Simulation summary

We ran DFT (r2SCAN) on CaPd2As2 (I4/mmm) and found that its highest phonon frequency is 246 cm-1, its mean phonon frequency is 128 cm-1, its Debye temperature of the mean phonon frequency is 246 K, its widest phonon gap is 39 cm-1, its zero point energy is 23.9 meV/atom and its isochoric specific heat at 298 K is 0.298 J/(g K). In the lab, CaPd2As2 (I4/mmm) shows a Debye temperature of 276 K (ThCr2Si2-type, collapsed tetragonal, single crystal, calorimetric, low-temperature heat capacity).
We ran DFT (r2SCAN) on WRh2Ir (Cmcm) and found that its reflectance (450 nm) is 65 %, its reflectance (550 nm) is 62 %, its reflectance (633 nm) is 61 % and its reflectance (650 nm) is 60 %.